Simulation summary

Within DFT (r2SCAN), Y2MgRhO6 (P21/c) is found to have a bulk modulus of 179 GPa.

Within PET-OMAD-S (machine-learned potential), Zr₃Ti₃Ta₂N₂ (Fmmm) is found to have a mean atomic volume of 16 Å3/atom.

Within hybrid DFT (HSE06), a hydrogen interstitial defect in BaB₂Se₄ (Cccm) is found to have a charge-state transition level (0/+) referenced to the VBM of 1.20 eV, a charge-state transition level (0/+) under the CBM of 1.34 eV, a charge-state transition level (−/0) referenced to the VBM of 1.22 eV and a charge-state transition level (−/0) under the CBM of 1.32 eV.

Within DFT (r2SCAN), LaTaO₄ (Cmc2₁) (+2.25% shear strain between [001] and [100]) is found to have a calculated lowest direct bandgap of 3.928 eV.

CaPdAu (Imma) was studied in DFT (r2SCAN), where its free-carrier plasma energy without interband screening equals 4.32 eV, its smallest eigenvalue of the unscreened plasma frequency tensor equals 3.94 eV, its lowest volume plasmon energy Ep equals 8.67 eV, its plasmonic figure of merit −ε′/ε″ at 633 nm equals 0.67, its solar absorptance αs (opaque) equals 36 % and its VLT (10 nm film) equals 31 %.

A15 V3Sb (Pm-3n) was studied in DFT (r2SCAN), where its E_form equals -0.3 eV per atom.

Zr2Ti3Ge4 (P21/c) was studied in DFT (r2SCAN), where its E_form equals -0.9 eV per atom.

Within hybrid DFT (HSE06), CuAlGe₂P₄ (I4̄) is found to have a calculated minimum direct band gap of 1.67 eV.

Ba₃ZnRu₂O₉ (P3̄m1) (at 600 K) was studied in DFT (r2SCAN), where its median free path of the heat carriers equals 9.3 nm, its median phonon group velocity (heat-carrying modes) equals 2.9 km/s and its median relaxation time of heat-carrying phonons equals 2.8 ps.

Fe₂Pt₂PdMn₂Ni (C2/m) was studied in DFT-PBEsol, where its mean atomic volume equals 13 Å3/atom.

Li₉NO₃ (Pm3̄m) was studied in DFT-PBEsol, where its bulk modulus equals 74 GPa.

Na₄LaSc₃Se₈ (R3̄m) was studied in DFT (r2SCAN), where its average electron effective mass equals 0.87 m0.

Rb₂CrCl₄F₂ (Fmmm) was studied in hybrid DFT (HSE06), where its max. abs. magnetic moment per Cr atom (within atomic spheres) equals 1.67 Bohr magnetons.

V₂CAs₂ (R3̄m) (+1.5% biaxial strain in the (0001) plane, other dimensions held) was studied in PBEsol+DMFT, where its max. long-lived d moment (PM state) equals 0.160 Bohr magnetons, its instantaneous d-shell moment (maximum over sites) equals 1.780 Bohr magnetons and its m*/m_band equals 1.157.

Within r2SCAN+rVV10 with HSE06 band edges, lithium at the cadmium position in ordered Cd₀.₅Zn₀.₅Te (I4̄2d) (in the growth that favours it most) is found to have a formation energy at the VBM for charge state 0 of 0.87 eV and a formation energy at the VBM for charge state -1 of 0.92 eV.

The (001) face of FeSi₄P₄ (P1) (terminated by a half-occupied layer of Si, with P, Si and P beneath and, on the other side, terminated by a half-occupied layer of Si, with P and Si beneath) was studied in DFT (r2SCAN), where its mean E_surf equals 1.55 J/m² and its average isotropic surface stress (positive = tensile) equals 2.3 N/m.

Zr3SnO8 (P-43m) (at 300 K) was studied in DFT (r2SCAN), where its wavenumber below which modes carry 50% of the heat in a polycrystal with 100 nm grains equals 123 cm⁻¹ and its wavenumber below which modes carry 90% of the heat in a polycrystal with 100 nm grains equals 313 cm⁻¹.

Within DFT (r2SCAN), a dilute Ta impurity in Ni₃Sn₄ (C2/m) (remark: it replaces Sn; with a chemical potential of 0.0 eV for the replaced atom) is found to have a solution energy relative to the elemental solute of 0.82 eV.

Within DFT-PBEsol, HfSe₂ (Pca2₁) (remark: without LO-TO splitting) is found to have a top zone-centre optical mode of 235 cm⁻¹.

Tantalum at the hafnium position in rutile HfO₂ (P4₂/mnm) was studied in r2SCAN with HSE06 band edges, where its charge-state transition level (0/+) referenced to the VBM equals 4.39 eV, its charge-state transition level (0/+) under the CBM equals 1.24 eV, its charge-state transition level (−/0) referenced to the VBM equals 5.01 eV, its charge-state transition level (−/0) under the CBM equals 0.62 eV, its charge-state transition level (2−/−) referenced to the VBM equals 5.10 eV and its charge-state transition level (2−/−) under the CBM equals 0.54 eV.

Within DFT (r2SCAN), Mn₄P₃ (C2/m) (on the lattice of Mn4As3) is found to have a net magnetization of 2.3 μ_B/atom.

Mg₅MnO₆ (C2/m) was studied in r2SCAN+U, where its stiffness matrix element C46 equals -20.4 GPa.

In experiments on CuInSe2 (I-42d), the volume is 24.26 Å³/atom (diffraction). chalcopyrite CuInSe2 (I-42d) was studied in r2SCANh, where its mean atomic volume equals 24 Å3/atom.

Ag₂CdSiSe₃S (P1) was studied in DFT (r2SCAN), where its E_form equals -0.5 eV per atom.